DFT results

monoclinic cesium gallium telluride (CsGaTe2) (#15), (001) surface, terminated by 2 Te, with Cs beneath
functional: r²SCAN+rVV10
surface energy: 0.22 J/m2

tetragonal Fe-Ni-Al compound Fe3NiAl4 (#123)
functional: r²SCAN
density: 5.68 g/cm³
energy above competing phases: 35 meV/atom
cohesive energy: 4.46 eV/atom
states at Fermi level: 0.40 per eV per atom

trigonal AgAlO8Se2 (#147)
functional: r²SCAN
distance to the next valence band: 0.00 eV

rhombohedral OPSc2 (#166)
functional: r²SCAN
mean Bader basin volume (Sc): 10.2 Å³
mean Bader basin volume (P): 24.0 Å³
mean Bader basin volume (O): 14.2 Å³

hexagonal Mg-Ag-Al compound MgAg6Al6 (#191)
functional: r²SCAN
absorption of a small sphere in water (400 to 700 nm): 9.4 μm²/μm³
absorption of a small sphere in water (700 to 1350 nm): 3.3 μm²/μm³

monoclinic cesium rubidium mercury chloride (CsRbHgCl4) (#11)
functional: r²SCAN+rVV10
hole mass (along b): 0.49 m_e
hole mass (at 2° from a): 5.5 m_e
hole mass (at 2° from the normal to the ab plane): 37 m_e

orthorhombic CH2ClI (#33), -0.5% biaxial strain in the (001) plane
functional: PET-OMat-S+D3(BJ) (machine-learned potential)
volume: 19.2 Å³/atom
experimental value: unstrained CH2ClI (Pna21): volume = 20.71 Å³/atom (180 K, diffraction)

hexagonal hafnium copper indium carbide (Hf4CuInC2) (#187)
functional: r²SCAN
states at the Fermi level per eV per atom of its element (Hf 5d): 0.77
states at the Fermi level per eV per atom of its element (Cu 3d): 0.15
states at the Fermi level per eV per atom of its element (In 5s): 0.027
states at the Fermi level per eV per atom of its element (In 5p): 0.20
states at the Fermi level per eV per atom of its element (C 2p): 0.12

Sr5CaTe6 (C2/m), at 300 K
functional: r²SCAN+rVV10
lattice thermal conductivity: 6.7 W/(m K)
isotopically pure lattice thermal conductivity: 6.9 W/(m K)
lattice thermal conductivity in 100 nm grains: 4.4 W/(m K)
lattice thermal diffusivity: 6.0 mm²/s
isochoric heat capacity: 1.12 MJ/(m³ K)
heat capacity weighted anharmonic linewidth percent of frequency: 0.96

rhombohedral N2SiZn (#160)
functional: LMBJ
mean electron mass: 0.30 m_e

hexagonal O2Si (#182), +0.8% uniaxial strain along [0001]
functional: SCAN+rVV10
energy relative to the unstrained cell: 0.720 meV/atom
uniaxial stress, positive in tension: 1.955 GPa

tetragonal Y-Ir-Ag compound Y5IrAg4 (#123)
functional: r²SCAN
elastic constant (C11): 115 GPa
elastic constant (C12): 69.7 GPa
elastic constant (C13): 62.5 GPa
elastic constant (C33): 111 GPa
elastic constant (C44): 35.4 GPa
elastic constant (C66): 33.2 GPa